With HSE06, we obtain for VSnS3Se (space group No. 46) ((001) in-plane biaxial strain of -1%) a calculated E_gap of 0.00 eV.
Calculations on ordered NaIn0.5Ga0.5Te2 (space group No. 38) with r²SCAN yield a calculated E_gap of 0.74 eV.
Calculations on Tl4SnSe8 (space group No. 160) (-2.25% axial strain in the [0001] direction) with r²SCAN+rVV10 yield a calculated E_gap of 0.00 eV.
Calculations on TlBC4N4 (space group I41/a) (start: r²SCAN) with GW (G0W0@r²SCAN) yield a calculated E_gap of 8.04 eV.
Calculations on In2GaAlN4 (space group Pm) with LAK yield a calculated E_gap of 1.13 eV.
Calculations on YAcO3 (space group No. 62) with PBE0 yield a calculated E_gap of 6.58 eV.
Calculations on Rb2BaPuO5 (space group Immm) with HSE06 yield a calculated E_gap of 2.72 eV.
Calculations on ordered CsScTe1.5S0.5 (space group No. 156) with HSE06 yield a calculated E_gap of 1.25 eV.
Calculations on MgZnCu2N (space group No. 123) with HSEsol yield a calculated E_gap of 0.00 eV.
Calculations on Na5VO4F2 (space group Amm2) with HSE06 yield a calculated E_gap of 5.61 eV.
Calculations on MgGa2Se4 (space group No. 166) (in the MgAl2Se4 lattice) with HSE06+D3 yield a calculated E_gap of 1.36 eV. Experiment gives unstrained MgGa2Se4 (R-3m) a band gap of 2.2 eV (290 K, optical absorption).
With r²SCAN, we obtain for PuO(CO3) (space group P63/mmc) a calculated E_gap of 1.16 eV.
Calculations on Cs3RbBr4 (space group Cmmm) (+3% uniaxial strain along [001]) with DD-RSH-CAM yield a calculated E_gap of 7.55 eV.
With HSE06, we obtain for HfSiTe (space group No. 129) a calculated E_gap of 0.00 eV.
Calculations on Sc6Ni5Al (space group No. 65) with r²SCAN yield a calculated E_gap of 0.00 eV.
Calculations on ordered RbKSe0.5S0.5 (space group No. 31) ((010) in-plane biaxial strain of -0.5%) with HSE06 yield a calculated E_gap of 3.07 eV.
With r²SCANh, we obtain for LiCa2AgCl6 (space group R3) (+2% biaxial strain in the (0001) plane, other dimensions held) a calculated E_gap of 5.04 eV.
With HSE06, we obtain for NdPaO4 (space group No. 166) (remark: 4f levels left out) a calculated E_gap of 5.00 eV.
With r²SCAN, we obtain for Ti8WGa2 (space group No. 12) a calculated E_gap of 0.00 eV.
Calculations on Ti2VO2(PO4)2 (space group No. 14) with HSE06 yield a calculated E_gap of 1.80 eV.
Calculations on MgTiRhAl (space group No. 216) (in the MgTiRhGa lattice) with LDA (VWN) yield a calculated E_gap of 0.73 eV.
With HISS+SOC, we obtain for pyrite-type GeO2 a calculated E_gap of 4.70 eV. Measurements on GeO2 (rutile, P42/mnm) find a band gap of 4.68 eV (10 K, optical absorption).
Calculations on half-Heusler HfPdSn (space group No. 216) (at a pressure of 1.5 GPa) with PBEsol yield a calculated E_gap of 0.40 eV.
With r²SCAN+rVV10, we obtain for Cd5Al2Te8 (space group I-4m2) a calculated E_gap of 1.62 eV.